Ca$_{3}$OSi in Imma, #74 / MACE-MPA-0 (machine-learned potential) / volume: 22 Å³/atom [experiment: Ca3OSi (Pnma): volume 20.98 Å³/atom (diffraction)]
cotunnite-type SnCl2 in Pnma / r2SCAN / formation energy: -1.1 eV/atom [experiment: formation enthalpy -328 kJ/mol (298 K)]
Hf$_{6}$MnSe$_{2}$ in P-62m, #189 / r2SCAN / magnetic moment: 0.2 μB/atom
FeK$_{4}$P$_{2}$S$_{8}$ in P-1, #2 / r2SCAN+rVV10 / calculated least direct gap: 2.03 eV
half-Heusler PtSbSc in F-43m, #216 / PBEsol / longitudinal speed of sound in a polycrystal: 4.628 km/s / transverse speed of sound in a polycrystal: 2.488 km/s / elastic Debye temperature: 299.9 K
cubic MgAl$_{2}$O$_{4}$(100) on a perovskite CaSnO$_{3}$(010) substrate, fit 2 / r2SCAN+rVV10 / shortest distance across: 1.82 Å
Pm$_{2}$O$_{3}$ (promethia) in Ia-3, #206 / r2SCAN shifted to the HSE06 gap / onset of direct absorption at 10 per μm: 5.85 eV / direct absorption at 589 nm: 0.00 per μm / efficiency of an ideal solar cell 0.5 μm thick by direct absorption: 0.0 %
Ga4SnSb2Se in I-42m / r2SCAN+rVV10 / energy above hull: 47 meV/atom / cohesive energy: 3.21 eV/atom / density: 5.44 g/cm³ / formation energy with spin-orbit coupling: -0.225 eV/atom
LiNaRaSe$_{4}$Sn in I-4, #82, (001) in-plane biaxial strain of -2.4%, no out-of-plane cell relaxation / PBEsol / median energy of the optical transitions: 5.060 eV / energy relative to the unstrained cell: 9.710 meV/atom / mean in-plane stress, positive in tension: -2.377 GPa
P63/mcm Ta5N6(0001) on Pm-3m FeNi3(111) / r2SCAN+rVV10 / work of separation: 3.49 J/m² / shortest distance across: 2.64 Å / contact potential: -1.15 eV
In$_{2}$La$_{6}$NiRu in R-3, #148 / r2SCAN (remark: metallic, and in good metals electrons carry most of the heat) / bulk over shear modulus: 4.13 / longitudinal sound speed: 3.10 km/s / transverse sound speed: 1.32 km/s / mean sound speed: 1.50 km/s / Debye temperature: 141 K / minimum lattice thermal conductivity: 0.32 W/(m K)
Zr4In in I4/m / MACE-MPA-0 (machine-learned potential) / volume: 22 Å³/atom